P21/c ZrO2(111) on Pnma SrH2(001) | r2SCAN+rVV10 with HSE06 band edges | valence offset (film less substrate) -0.80 eV | conduction offset (film less substrate) 0.19 eV
Li2PuCl6 (P42/mnm) | r2SCAN | electron effective mass 9.80 m_e
ScZr6Rh2 (C2/m) | r2SCAN | nearest neighbours (Zr–Rh) 2.75 Å | nearest neighbours (Sc–Rh) 2.94 Å
CuHgSeCl (Pbam) | r2SCAN | nearest neighbours (Cu–Cl) 2.23 Å | nearest neighbours (Cu–Se) 2.35 Å | nearest neighbours (Hg–Se) 2.53 Å
Mo3AsP2 (R32), R32 site ordering, fraction of unlike pairs = 58% | PBEsol | formation energy -0.60 eV/atom
CoS2 (100)/Ge (100) stack | r2SCAN+rVV10 (remark: this method failed a lab check: work of separation) | work of separation 1.44 J/m²
Bi2STeCl2 (P3m1), uniaxial strain ε = -1% along [0001] | rVV10 (remark: without LO-TO splitting) | highest zone-center phonon 236 cm-1
Ca2SnBr6 (R-3m) | r2SCAN+rVV10 | shear modulus 8 GPa | Young's modulus 21 GPa
1T-hafnium ditelluride (P-3m1), mobile electrons | r2SCAN + SOC (remark: The undoped crystal's own electrons and holes change the coefficient by 10 μV/K or more up to 10²¹ per cm³ at 300 K, up to 10²¹ at 600 K and up to 10²¹ at 900 K, and the second set's often at heavier doping and lower temperature too. Those values hang on the overlap, and on giving electrons and holes the same relaxation time. r2SCAN can close a real gap. HSE06 gives these bands no gap) | Seebeck coefficient at 600 K (doping 1e+18 per cm³) -38 μV/K | Seebeck coefficient at 600 K (doping 1e+19 per cm³) -38 μV/K | Seebeck coefficient at 600 K (doping 1e+20 per cm³) -43 μV/K | Seebeck coefficient at 600 K (doping 1e+21 per cm³) -54 μV/K
Sr16Fe16O43 (P-1) | r2SCAN+U | magnetic moment 0.22 μB/atom
MgHf2Zr2 (Cmcm) | r2SCAN | magnetisation 0.060 T | spin polarisation at Fermi level -20 %
permingeatite (Cu3SbSe4) | PBEsol | volume 22.1 Å³/atom [experimental value: volume = 22.59 Å³/atom (diffraction)]